Calculated properties

## hexagonal SnGaCa in P-6m2
DFT (r2SCAN) results
density ρ: 4.86 g/cc
formation energy with respect to competing phases: 37 meV per atom
atomisation energy per atom: 3.29 eV/atom
DOS at EF: 0.22 per eV per atom

## NdCrOS in P4/nmm
DFT (r2SCAN) results
atomic volume: 17 A^3/atom

## TaSiC2 in R3m
DFT-PBEsol results
C13: 109.3 GPa
C33: 399.9 GPa
C44: 49.84 GPa
ħω_p (directional average): 3.830 eV
in-plane Drude plasma frequency: 3.787 eV
ħω_p,c: 3.915 eV

## rhombohedral Pd2Li3 in R-3m
DFT-PBEsol results
electrical resistivity at 300 K: 4 uOhm cm

## rocksalt TiN in Fm-3m, [110] axis strained uniaxially by -3.6%
MEAM (force field) results
lowest optical-branch frequency at the BZ center (negative for an imaginary mode): 516.7 cm⁻¹

## cubic Ru2Ca in Fd-3m
DFT (r2SCAN) results
maximum local magnetic moment: 0.98 μ_B
μ_0M_s: 0.41 T
unsigned degree of spin polarisation at EF: 8 %
ferromagnetic stabilization energy relative to the lowest competing magnetic order: 50 meV per magnetic atom

## LaLuO3 in P-6m2
DFT-PBEsol results
ε(0): 14
lab value: LaLuO3 (perovskite, Pnma): static permittivity = 22 (single crystal)

## monoclinic TlCs4Br5 in C2/m
r2SCAN+rVV10 results
magnetic moment: 0.0 μ_B/atom

## tetragonal OsRuGe3 in P-4c2
r2SCAN, of the electrons alone, at long wavelengths results
refractive index anisotropy (Δn): 0.170
refr. index: 4.658

## rhombohedral Nb2ScC2 in R-3m
DFT (r2SCAN) results
density ρ: 6.24 g/cc
atomisation energy per atom: 7.08 eV/atom
DOS at EF: 0.54 per eV per atom

## Mg2Ir3Al2 in I4/mmm
DFT (r2SCAN) results
formation enthalpy: -0.8 eV/atom

## triclinic Pd4KS8 in P-1
DFT (r2SCAN) results
density ρ: 3.46 g/cc
formation energy with respect to competing phases: 75 meV per atom
atomisation energy per atom: 3.57 eV/atom
DOS at EF: 0.33 per eV per atom

## Co7Pt in P-3m1
DFT (r2SCAN) results
magnetic moment: 1.6 μ_B/atom

## cubic Sn3Y in Pm-3m, at the lattice parameters of YIn3
DFT-PBEsol results
electrical resistivity at 300 K: 17 uOhm cm

## B19 MoIr in Pmma
DFT (r2SCAN) results
formation enthalpy: -0.3 eV/atom

## trigonal Al2ScLaO6 in P-3m1
PW91 results
hole effective mass (harmonic mean over directions): 1.757 m0

## CaCl2 in Fm-3m
GW (G0W0 from LDA) results
calculated electronic band gap: 7.5 eV
lab value: CaCl2 (Pnnm): band gap = 10.5 eV (single crystal, XPS and quantum yield)

## triclinic Ti2BiLiO6 in P1
DFT (r2SCAN) results
atomic volume: 13 A^3/atom

## cubic GaK3Br4 in Pm-3m
hybrid DFT (HSE06) results
calculated minimum direct band gap: 3.22 eV

## monoclinic MnNiAc2O6 in C2/m
r2SCAN+U results
μ_0M_s: 0.48 T
ferromagnetic stabilization energy relative to the lowest competing magnetic order: 42 meV per magnetic atom

## Cs2SnCl4 in I4/mmm
hybrid DFT (HSE06) results
calculated minimum direct band gap: 1.97 eV

## trigonal YDyO2Se in P-3m1, temperature: 300
Boltzmann equation in PET-OMat, on a structure that the potential relaxed and DFT didn't results
orientationally averaged κph at room temperature from the BTE with MLIP force constants: 8.31 W/m·K
mean lattice contribution to the thermal conductivity at room temperature with all elements monoisotopic (Boltzmann equation, machine-learnt potential): 8.76 W/m·K
MLIP-BTE ratio of four-phonon to total scattering for heat-conducting modes at room temperature: 5 %
MLIP-BTE mean free path Λ50 at 50% thermal conductivity accumulation at room temperature: 31.7 nm

## tetragonal Ag2KPS4 in I-42m
hybrid DFT (HSE06) results
calculated electronic band gap: 2.3 eV
lab value: band gap = 2.92 eV (powder, optical absorption edge)

## triclinic Al7ScMg5Si5N18 in P1
DFT (r2SCAN) results
formation energy with respect to competing phases: 30 meV per atom

## trigonal GaBaSiH in P3m1
DFT (r2SCAN) results
atomic volume: 21 A^3/atom
lab value: volume = 21.11 Å³/atom (diffraction)

## aluminum-doped 4H-SiC with a doping concentration of 10^20.25 cm⁻³, grown at 2000 °C and anion share 1
VASP (PBEsol with hybrid band edges) results
decimal logarithm of the hole number density per cubic centimetre: 17.83
log10 of the compensating charge concentration in cm⁻³: 18.13
supersaturation of the dopant: 0.104 eV

## cubic Co4LuCe in F-43m
a learned potential, quasi-harmonic to first order, on a structure that the potential relaxed and DFT didn't results
thermal expansion coefficient along the c axis at room temperature from a machine-learned potential: 14.3 10⁻⁶/K

## Co2Ga in P63/mmc
DFT-PBE results
formation enthalpy: 0.0 eV/atom

## tetragonal Sn3In4Ca in P4/mmm, wavelength: 532, thickness: 10
PBE, from the optical spectrum results
Drude plasma energy ħω_p: 6.39 eV

## orthorhombic TiK2S3 in Cmcm
r2SCAN+rVV10 results
magnetic moment: 0.0 μ_B/atom

## orthorhombic MoSb2 in Pnnm, (001) biaxial strain, ε = +1.6%
DFT-PBE results
calculated electronic band gap: 0.0 eV

## LaOs2C2 in Fddd
DFT (r2SCAN) results
density ρ: 12.53 g/cc
atomisation energy per atom: 7.11 eV/atom
DOS at EF: 0.499 per eV per atom